Reported measurements

composition & method & unit cell volume [Å³] \\
\hline
YbP3O9 (R-3, hexagonal axes, Z = 24, diffraction) & experiment & 4620 \\
Ga4Bi2O9 (Pbam, Z = 2, 293 K, diffraction) & experiment & 380 \\
Eu2W3O12 (C2/c, 68 atoms per cell, diffraction) & experiment & 944 \\
H12PdC4S2Cl2 (P21/c, Z = 2, 98 K, diffraction) & experiment & 480 \\
CeO2 (CaF2 type, Fm-3m, 12 atoms per cell) & experiment & 157 \\
C8H2Br2O3 (P-1, Z = 2, 297 K, diffraction) & experiment & 430 \\
LiPN2 (chalcopyrite, I-42d, 16 atoms per cell) & experiment & 149 \\
TiFe2 (hexagonal, P63/mmc, 12 atoms per cell) & experiment & 154 \\
CrFe2Si (Fm-3m, 16 atoms per cell, 295 K, powder X-ray diffraction) & experiment & 182 \\
SrSe (B1, Fm-3m, Z = 4) & experiment & 241 \\
AgC6O4N4H6Cl (P-1, 44 atoms per cell, 298 K, diffraction) & experiment & 507 \\
Mg3Cd (DO19, P63/mmc, 8 atoms per cell) & experiment & 172 \\
MnTe2 (pyrite, Pa-3, 12 atoms per cell) & experiment & 336 \\
Mn3B2O6 (Pnnm, Z = 2, diffraction) & experiment & 228 \\
NiSe2 (Pnnm, 6 atoms per cell, X-ray powder diffraction) & experiment & 107 \\
Pr (hexagonal close-packed, P63/mmc, 4 atoms per cell) & experiment & 138 \\
UO2F2 (R-3m, hexagonal axes, Z = 3) & experiment & 241 \\
MgAl2O4 (spinel, Fd-3m, 56 atoms per cell) & experiment & 532 \\
Cu2FeSiS4 (Pmn21, 16 atoms per cell, single crystal, 295 K, single-crystal X-ray diffraction) & experiment & 292 \\
La2Zn6Ge3 (P-62m, 11 atoms per cell, diffraction) & experiment & 214 \\
LaFePO (tetragonal ZrCuSiAs-type, P4/nmm, Z = 2, ceramic) & experiment & 134 \\
Sc3IrC4 (Immm, 16 atoms per cell, polycrystal, powder X-ray diffraction) & experiment & 185 \\
Ti5Te4 (Ti5Te4 type, tI18, I4/m, 18 atoms per cell) & experiment & 389 \\
LaB4Ru4 (P42/n, 18 atoms per cell, diffraction) & experiment & 228 \\
CeMgGa (P-62m, Z = 3) & experiment & 223 \\
BaNaBi (P-62m, Z = 3, diffraction) & experiment & 325 \\
(NH4)2NaFeF6 (cubic elpasolite, Fm-3m, 72 atoms per cell) & experiment & 611 \\
AgFe3(OH)6(SO4)2 (argentojarosite, R-3m, hexagonal axes, 78 atoms per cell) & experiment & 774 \\
C19H17NO3 (P-1, 80 atoms per cell, 296 K, diffraction) & experiment & 770 \\
Gd2O3 (I213, Z = 16, diffraction) & experiment & 1260 \\
HfOs (CsCl type, Pm-3m, 2 atoms per cell) & experiment & 34 \\
Ni3B (Pnma, Z = 4, powder XRD) & experiment & 152 \\